F$_6$Ni$_3$O$_6$Sb$_4$ (I$\bar{4}$3m, cubic) was studied in hybrid DFT (HSE06), where its maximum absolute local magnetic moment on Ni (atomic-sphere integration) equals 1.74 Bohr magnetons.

Within hybrid DFT (HSE06), Cu$_2$NiSe$_4$ (P$\bar{1}$, triclinic) is found to have a maximum absolute local magnetic moment on Ni (atomic-sphere integration) of 1.21 Bohr magnetons.

Cl$_6$MnTc (C2, monoclinic) was studied in hybrid DFT (HSE06), where its maximum absolute local magnetic moment on Mn (atomic-sphere integration) equals 4.46 Bohr magnetons and its maximum absolute local magnetic moment on Tc (atomic-sphere integration) equals 2.12 Bohr magnetons.

Cl$_6$InK$_2$Ti (P$\bar{1}$, triclinic) was studied in hybrid DFT (HSE06), where its maximum absolute local magnetic moment on Ti (atomic-sphere integration) equals 0.82 Bohr magnetons.

Cu$_3$LaO$_6$Sr$_2$ (P4/mmm, tetragonal) was studied in hybrid DFT (HSE06), where its maximum absolute local magnetic moment on Cu (atomic-sphere integration) equals 0.68 Bohr magnetons.

Within hybrid DFT (HSE06), BaO$_6$Pt$_2$ (P$\bar{3}$1m, trigonal) is found to have a maximum absolute local magnetic moment on Pt (atomic-sphere integration) of 0.32 Bohr magnetons and a maximum absolute local magnetic moment on O (atomic-sphere integration) of 0.18 Bohr magnetons.

Within hybrid DFT (HSE06), Mn$_2$O$_5$Sr$_2$ (Pbam, orthorhombic) is found to have a maximum absolute local magnetic moment on Mn (atomic-sphere integration) of 3.19 Bohr magnetons. Experiment gives it an ordered moment of 3.44 μB (for Mn, 20 K, neutron powder diffraction).

PoRb$_2$Se$_2$V (C2/m, monoclinic) was studied in hybrid DFT (HSE06), where its maximum absolute local magnetic moment on V (atomic-sphere integration) equals 0.85 Bohr magnetons.